Simulation summary

Co2FeAl (space group F-43m, No. 216) / r2SCAN / largest atomic moment 3.00 μB / magnetisation 1.29 T / size of the spin polarisation at Fermi level 85 % / lead of parallel spins over the best other order 64 meV per magnetic atom; vs lab value: Co2FeAl (Fm-3m): saturation magnetisation = 1.23 T (bulk); CoFe0.5Al0.5 (Pm-3m): ordered moment = 2.68 μB (film, 10 nm, for Fe, 300 K, XMCD sum rules)
Ag2MnO4Cl (space group P4/nmm) / r2SCAN+rVV10 / net magnetic moment 0.00 μB/atom
Pb2SbF7 (space group Cmcm, No. 63) / PBE / net magnetic moment 0.00 μB/atom
EuPt5InP2 (space group P4/mmm, No. 123) / r2SCAN / largest atomic moment 6.71 μB / magnetisation 0.00 T / size of the spin polarisation at Fermi level 0.0 % / lead of parallel spins over the best other order -1 meV per magnetic atom
MgPd2Sn2 (space group P-3m1, No. 164) / r2SCAN / net magnetic moment 0.00 μB/atom
ThCo2B2 (space group I4/mmm, No. 139), wavelength: 633, thickness: 10 / r2SCAN / least plasma energy over polarisations 3.32 eV / ratio of the second-greatest to the greatest of the three principal plasma energies 0.57 / reflectance at 633 nm 53 % / plasmonic quality −ε1/ε2 at 633 nm 0.00 / lightness L* 76 / redness a* 1
K2MgCoF6 (space group P4/mmm, No. 123) / r2SCAN+U / calculated band gap 3.91 eV
Al3B2P5O20 (space group P21, No. 4) / r2SCAN / density 2.46 g/cm³ / energy above competing phases 18 meV/atom / cohesive energy 5.92 eV/atom
MnOF2·2H2O (space group C2/m) / r2SCAN+rVV10 / largest atomic moment 2.12 μB / magnetisation 0.00 T / lead of parallel spins over the best other order -237 meV per magnetic atom
TiZnAl2 (space group P4/mmm) / anisotropic Eliashberg theory in r2SCAN / superconducting temperature by anisotropic Eliashberg theory in r2SCAN 0.0 K
Li2PdI6 (space group I4/mmm, No. 139) / PBE (remark: doubtful) / longest distance from I to its first shell of neighbours 2.982 Å
KNi4Te2Se (space group P4/mmm, No. 123) / r2SCAN / density 6.29 g/cm³ / cohesive energy 3.62 eV/atom / states at Fermi level 0.898 per eV per atom
TaVC (space group P3m1) / r2SCAN / formation energy -0.61 eV/atom
LaAl2Ge2 (space group P-3m1, No. 164) / PBE / volume 23.1 Å³/atom; vs lab value: volume = 22.43 Å³/atom (diffraction)
cristobalite-type boron arsenate, external pressure of 9 GPa / PBEsol / bulk modulus 85 GPa; vs lab value: BAsO4 (I-4): bulk modulus = 49 GPa (powder, high-pressure X-ray diffraction)
K2BaPo2 (space group P-3m1, No. 164) / the RPA on the volume (on PBEsol's orbitals) / volume by the RPA 45.37 Å³ per atom
Ge2N2O (space group Imm2, No. 44), (110) surface plane, 11.8 Å thick film / PBE+D3(BJ) / surface electron affinity 5.13 eV
K2BaI4 (space group I-42d, No. 122) / r2SCAN+rVV10 / density 4.19 g/cm³ / energy above competing phases 3 meV/atom / cohesive energy 3.27 eV/atom; vs lab value: K2BaI4 (I-43d): density = 4.12 g/cm³ (Eu2+-doped)
jeppeite (potassium hexatitanate) / HSE06 / net magnetic moment 0.00 μB/atom
CaGeP2S6 (space group R3, No. 146) / HSE06 / calculated least direct gap 2.95 eV
B2 AlPt / MACE-MPA-0 (machine-learned potential) / volume 14.6 Å³/atom
La4Co3O10 (space group I4/mmm, No. 139) / r2SCAN+U / density 7.25 g/cm³ / energy above competing phases 42 meV/atom / states at Fermi level 0.08 per eV per atom
cadmium telluride, +2% equibiaxial strain in (001) / Stillinger-Weber (force field) (remark: without LO-TO splitting) / highest zone-center phonon frequency 168 cm-1; vs lab value: unstrained CdTe (F-43m): highest zone-centre phonon = 141 cm⁻¹ (Raman scattering)
BYF (space group C2/m, No. 12) / HSE06 / calculated band gap 9.54 eV
Na2HgO2 (space group I4/mmm), -1.5% biaxial strain in the (001) plane / r2SCAN / energy relative to the unstrained cell 2.531 meV/atom / mean in-plane stress, positive in tension -1.754 GPa
V4SiSb2 (space group I4/mcm, No. 140) / r2SCAN+rVV10 / highest plasma frequency 2.35 eV / ratio of the highest to the middle plasma frequency 1.5
nickel trialuminide (space group P-6m2, No. 187) / PBEsol / density of states within about 0.2 eV of the Fermi level 0.418 states/eV per atom / Drude plasma energy (mean over directions) 6.375 eV / Drude plasma energy (in the basal plane) 6.441 eV / Drude plasma energy (along c) 6.240 eV / resistivity times mean free path, ρλ (mean over directions) 9.792 10⁻¹⁶ Ω m² / resistivity times mean free path, ρλ (in the basal plane) 9.744 10⁻¹⁶ Ω m²
rock-salt AgCl (space group Fm-3m), at 2 GPa / PBEsol / volume 19.6 Å³/atom; vs lab value: AgCl (Fm-3m) at ambient pressure: volume = 21.33 Å³/atom (diffraction)
MoPBr (space group P63mc, No. 186), nanosheet, 2 monolayers / PET-MAD-S 1.6+D3(BJ) (machine-learned potential) / cleavage energy 0.58 J/m2
CsCl-type LuZn / r2SCAN / resistivity at 300 K of a square wire 8 nm wide in r2SCAN 30.8 μΩ cm
HfAuAl (space group P-6m2, No. 187) / r2SCAN / shear modulus 75 GPa / Young's modulus 191 GPa
NbCo2Pt (space group I-4m2, No. 119), double counting: fixed, kelvin: 600 / PBEsol+DMFT at 600 K with a fixed double counting, paramagnetic / paramagnet's gap by DMFT 0.0 eV / mass enhancement by DMFT 1.9 / electronic heat capacity coefficient γ by DMFT, per formula unit 32.6 mJ/(mol K²) / paramagnet's largest lasting local moment along one axis by DMFT 0.7 μB / largest instantaneous local moment along one axis by DMFT 1.72 μB